formula	space group	expt.	functional	result
TlMnCl3	Pnma	TlMnCl3 (phase not stated): ordered moment 4.7 μB (for Mn, 77 K)	HSE06	largest magnitude of the magnetisation integrated over one Mn-centred atomic sphere 4.48 μ_B
CsBaUO4	I4mm	-	HSE06	largest magnitude of the magnetisation integrated over one U-centred atomic sphere 0.84 μ_B
NiCrO(PO4)	C2/c	-	HSE06	largest magnitude of the magnetisation integrated over one Cr-centred atomic sphere 2.46 μ_B; largest magnitude of the magnetisation integrated over one Ni-centred atomic sphere 1.70 μ_B
Rb2VPoSe2	C2/m	-	HSE06	largest magnitude of the magnetisation integrated over one V-centred atomic sphere 0.85 μ_B
FePaV2O8	Cm	-	HSE06	largest magnitude of the magnetisation integrated over one Fe-centred atomic sphere 3.45 μ_B; largest magnitude of the magnetisation integrated over one V-centred atomic sphere 0.68 μ_B
CsNa4Hg3F12	Im-3	-	HSE06	largest magnitude of the magnetisation integrated over one Hg-centred atomic sphere 0.11 μ_B
NbMo2Te6	C2/m	-	HSE06	largest magnitude of the magnetisation integrated over one Mo-centred atomic sphere 0.79 μ_B
Tl2WF6	P2_1/c	-	HSE06	largest magnitude of the magnetisation integrated over one W-centred atomic sphere 0.92 μ_B
Ti2WO6	C2/m	-	HSE06	largest magnitude of the magnetisation integrated over one W-centred atomic sphere 0.89 μ_B; largest magnitude of the magnetisation integrated over one Ti-centred atomic sphere 0.11 μ_B
monoclinic wolframite-type CuWO4	P2/c	CuWO4 (P-1): ordered moment 0.67 μB (for Cu)	HSE06	largest magnitude of the magnetisation integrated over one Cu-centred atomic sphere 0.78 μ_B
LiYbSe2	P6_3/mmc	-	HSE06	largest magnitude of the magnetisation integrated over one Yb-centred atomic sphere 0.95 μ_B
Eu2YbWO6	C2/m	-	HSE06	largest magnitude of the magnetisation integrated over one Eu-centred atomic sphere 6.75 μ_B; largest magnitude of the magnetisation integrated over one Yb-centred atomic sphere 0.95 μ_B; largest magnitude of the magnetisation integrated over one W-centred atomic sphere 0.44 μ_B